Computed values

Within r²SCAN+rVV10, TlInF2 [P21/m] is found to have a formation energy from the elements of -1.9 eV atom⁻¹.

Within optB86b-vdW, the W-Ta compound W₃Ta₂ [R3̄m] is found to have a formation energy from the elements of -0.1 eV atom⁻¹.

Ge-II was studied in GGA-PBEsol, where its formation energy from the elements equals 0.2 eV atom⁻¹.

the lithium cobalt fluoride Li₂CoF₅ [C2/m] was studied in r²SCAN+U, where its formation energy from the elements equals -2.7 eV atom⁻¹.

Within r²SCAN, the lithium scandium chloride LiSc₂Cl₆ [C2/c] is found to have a formation energy from the elements of -2.3 eV atom⁻¹.

PaAl4 [I4/mmm] was studied in r²SCAN, where its formation energy from the elements equals -0.1 eV atom⁻¹.

Within optB86b-vdW, HgGaI3Br [P-1] is found to have a formation energy from the elements of -0.5 eV atom⁻¹.

chalcopyrite TlCuS2 [I-42d] was studied in r²SCAN+rVV10, where its formation energy from the elements equals -0.3 eV atom⁻¹. In the lab, TlCuS2 (I-42d) shows a formation enthalpy of -93.59 kJ/mol, or -0.2425 eV/atom (298 K, EMF with Cu4RbCl3I2 solid electrolyte).

the sodium magnesium silicide Na₂MgSi [P6₃/mmc] was studied in GGA-PBE, where its formation energy from the elements equals 0.0 eV atom⁻¹.

Within r²SCAN+rVV10, PbLuO₂F [Pnma] is found to have a formation energy from the elements of -3.0 eV atom⁻¹.

Mg2Ni3P [R-3m] was studied in GGA-PBE, where its formation energy from the elements equals -0.5 eV atom⁻¹.

the scandium ruthenium phosphide ScRuP [P6̄2m] was studied in r²SCAN, where its formation energy from the elements equals -1.3 eV atom⁻¹.

Within r²SCAN, the Ni-Bi compound NiBi₂ [P3̄m1] is found to have a formation energy from the elements of 0.0 eV atom⁻¹.

Within r²SCAN, ThUSb₂N₂ [P4/nmm] is found to have a formation energy from the elements of -1.3 eV atom⁻¹.

W₃HfSe₅Te₃ [Pm] was studied in PBE+D3(BJ), where its formation energy from the elements equals -0.5 eV atom⁻¹.

Within r²SCAN+rVV10, ZrGeSb [I4/mmm] is found to have a formation energy from the elements of -0.6 eV atom⁻¹.

Hg2MnUO6 [P21/c] was studied in r²SCAN+U, where its formation energy from the elements equals -1.9 eV atom⁻¹.

Within PBE0, ThGeO₄ [I4₁/a] is found to have a formation energy from the elements of -2.9 eV atom⁻¹.

SbF₅ [Cc] was studied in r²SCAN+D4, where its formation energy from the elements equals -2.4 eV atom⁻¹.

the cesium cadmium phosphide Cs₄CdP₂ [R3̄m] was studied in r²SCAN, where its formation energy from the elements equals -0.5 eV atom⁻¹.

Within r²SCAN, AgC₄N₃ [Ima2] is found to have a formation energy from the elements of 0.5 eV atom⁻¹.

Within r²SCAN+U+rVV10, the palladium chromium chloride PdCrCl₆ [P2/c] is found to have a formation energy from the elements of -1.0 eV atom⁻¹.

Y2InH2 [I4/mmm] was studied in r²SCAN, where its formation energy from the elements equals -0.8 eV atom⁻¹.

the sodium cadmium zinc fluoride Na₂CdZnF₆ [P2₁/c] was studied in r²SCAN, where its formation energy from the elements equals -2.7 eV atom⁻¹.

Within r²SCAN, RhCuH [P4/mmm] is found to have a formation energy from the elements of 0.0 eV atom⁻¹.

Within r²SCAN, the La-Pd-Bi compound LaPdBi [F4̄3m] is found to have a formation energy from the elements of -1.1 eV atom⁻¹.

Within GGA-PBEsol, the Sc-Bi compound ScBi [P6₃/mmc] is found to have a formation energy from the elements of -0.7 eV atom⁻¹.

Within r²SCAN+rVV10, the palladium chloride PdCl₂ [C2/c] is found to have a formation energy from the elements of -0.7 eV atom⁻¹. Experiment gives PdCl2 (phase not stated) a formation enthalpy of -180 kJ/mol (298 K).

Within r²SCAN, the thallium chromium sulfide TlCrS₂ [R3m] is found to have a formation energy from the elements of -0.8 eV atom⁻¹.

Within HSE, YZnGaO4 [R3m] is found to have a formation energy from the elements of -2.5 eV atom⁻¹.

the Y-Pt-In compound YPtIn [Pnma] was studied in GGA-PBE, where its formation energy from the elements equals -1.0 eV atom⁻¹.

Nb₄C₂PBr₂ [R3m] was studied in r²SCAN+rVV10, where its formation energy from the elements equals -0.9 eV atom⁻¹.